crystal; space group; functional; onset of fast impact ionization (II) by conduction electrons in one-shot GW [eV]; computed G0W0 quasiparticle gap used in the ionisation rate calculation [eV]; onset of fast hole impact ionization (II) in one-shot GW [eV]; electron lifetime τ(Ec + 15 eV) from G_0W_0 [fs]; experiment
zinc-blende ZnPo; -; G₀W₀@r2SCAN; 6.36; 0.49; 4.1; 0.63; -
wurtzite InP; P63mc; G₀W₀@r2SCAN; 5.74; 1.48; 4.6; 0.48; InP (P63mc): band gap = 1.42 eV (nanostructure, 300 K, photoluminescence)